Computed values

## CGe2Mo2Y (space group P4/mmm)
r2SCAN results
field gradient Vzz (Y): -6.43 ×10²¹ V/m²
field gradient's asymmetry (Y): 0.00
field gradient Vzz (Mo): 17.9 ×10²¹ V/m²
field gradient's asymmetry (Mo): 0.64
quadrupole coupling size (Mo): 9.53 MHz
highest NQR line (Mo): 2.68 MHz

## K3Pb2PaS6 (space group C2/m)
r²SCAN+rVV10 results
rms displacement at 298 K (Pa, a): 0.083 Å
rms displacement at 298 K (Pa, b): 0.082 Å
rms displacement at 298 K (Pa, c): 0.092 Å
rms displacement at 298 K (S, a): 0.110 Å
rms displacement at 298 K (S, b): 0.110 Å
rms displacement at 298 K (S, c): 0.108 Å

## Br2CeCl4K2 (space group C2/m)
r²SCAN+rVV10 results
shear modulus: 4.1 GPa
Young's modulus: 11.2 GPa
Poisson ratio: 0.36
density: 3.07 g/cm³
hydrostatic bulk modulus: 13.4 GPa
universal anisotropy index: 1.1

## B2CPt2Sr (space group I4/mmm)
r2SCAN results
states at Fermi level with spin-orbit coupling: 0.15 per eV per atom

## Pb3Se3SnTe (space group R3m)
GFN1-xTB (tight binding) results
elastic constant C44: 108.4 GPa
Poisson's ratio (Hill average): 0.287
longitudinal speed of sound in a polycrystal: 4.296 km/s
transverse speed of sound in a polycrystal: 2.348 km/s
elastic Debye temperature: 263.4 K

## Ba2Co(SeO3)2Cl2 (space group Pnnm)
r²SCAN+U and HSE06 results
static permittivity: 9.5

## BiPSr3 (space group Pnma), absolute temperature 300 K
r²SCAN+rVV10 results
lattice thermal conductivity: 0.84 W/(m K)
isotopically pure lattice thermal conductivity: 0.85 W/(m K)
lattice thermal conductivity in 100 nm grains: 0.70 W/(m K)
lattice thermal diffusivity: 0.78 mm²/s
isochoric heat capacity: 1.08 MJ/(m³ K)
heat capacity weighted anharmonic linewidth percent of frequency: 2.5

## AuLaMgP2 (space group P3m1), electrons as charge carriers
HSE06+SOC results
Seebeck coefficient at 300 K (doping 1e+18 per cm³): -543 μV/K
Seebeck coefficient at 300 K (doping 1e+19 per cm³): -345 μV/K
Seebeck coefficient at 300 K (doping 1e+20 per cm³): -158 μV/K
Seebeck coefficient at 300 K (doping 1e+21 per cm³): -41 μV/K

## Sb2ScSe6Tl3 (space group C2/m)
r²SCAN+rVV10 results
hole mass (at 6° from c): 0.50 m_e
hole mass (at 6° from the normal to the bc plane): 0.97 m_e
hole mass (along b): 1.0 m_e

## Ba2Ni3O8 (space group C2/m)
HSE06 results
computed least direct gap: 2.48 eV
computed band gap with spin-orbit coupling: 2.23 eV

## AsInSeZn (space group R3m)
PET-MAD-S 1.6+D3(BJ) (machine-learned potential) results
bulk modulus: 58 GPa

## Bi2Sb2Y5 (space group Cmce)
r²SCAN+rVV10 results
sizes of spin moments (with spin-orbit coupling, Y): 0.24 μB
net spin moment (with spin-orbit coupling): 2.44 μB per formula unit

## silver iodide (AgI) (space group P-3m1)
vdW-DF3-opt1 results
lowest optical phonon at the zone centre (negative if imaginary): 38.08 cm⁻¹

## Mg3WN4 (space group Pmn21)
r2SCAN results
remark: signs depend on the cell's orientation
second-harmonic coefficient (d31): 3.49 pm/V
second-harmonic coefficient (d32): 3.29 pm/V
second-harmonic coefficient (d33): -0.97 pm/V

## Ca3Ir4Si4 (space group Immm)
r2SCAN results
states at the Fermi level per eV per atom of its element (Ca 3d): 0.22
states at the Fermi level per eV per atom of its element (Ir 5d): 0.33
states at the Fermi level per eV per atom of its element (Si 3p): 0.35

## ordered Ga0.75Al0.25P (space group I-42m), Cr incorporated on the Ga sublattice, 2a position with (x, y, z) = (0, 0, 0)
r²SCAN with HSE06 band edges results
emission width at 300 K (hole capture at charge -1): 0.22 eV

## Ru3Al2Sn (space group P4/mmm)
r2SCAN results
plasma frequency: 6.46 eV
rms Fermi velocity: 5.73 ×10⁵ m/s
resistivity times mean free path: 8.43 ×10⁻¹⁶ Ω m²
lowest plasma frequency: 6.02 eV
highest plasma frequency: 6.67 eV
resistivity times mean free path along best axis: 8.03 ×10⁻¹⁶ Ω m²

## In2SeBrCl3 (space group Fmm2)
PBEsol results
bulk modulus: 16 GPa

## antimony (Sb) (space group Pm-3m)
r2SCAN results
lattice constant a: 3.094 Å
density: 6.826 g/cm³
mean distance to the nearest neighbour: 3.094 Å
expt.: a = 3.16 Å (diffraction); Sb (grey, R-3m): density = 6.69 g/cm³

## BeHgTe2 (space group I-42d), vacant Te site
r²SCAN+rVV10 with HSE06 band edges results
transition level above valence band (+2/0): 0.34 eV
transition level below conduction band (+2/0): 1.57 eV
transition level above valence band (0/-2): 0.89 eV
transition level below conduction band (0/-2): 1.02 eV

## delta1-molybdenum mononitride
SevenNet-l3i5 (machine-learned potential) results
volume: 10.3 Å³/atom
expt.: MoN (P63mc): volume = 10.01 Å³/atom (diffraction)

## Co2Na9O7 (space group Pca21)
r²SCAN+U results
energy of formation: -1.44 eV/atom

## Pd3CuIn2 (space group P3m1)
SevenNet-0 (machine-learned potential) results
elastic constant C44: 35.58 GPa
Poisson's ratio (Hill average): 0.419

## PdPtCuGa (space group Pmmm)
r2SCAN results
states at the Fermi level: 0.17 per eV per atom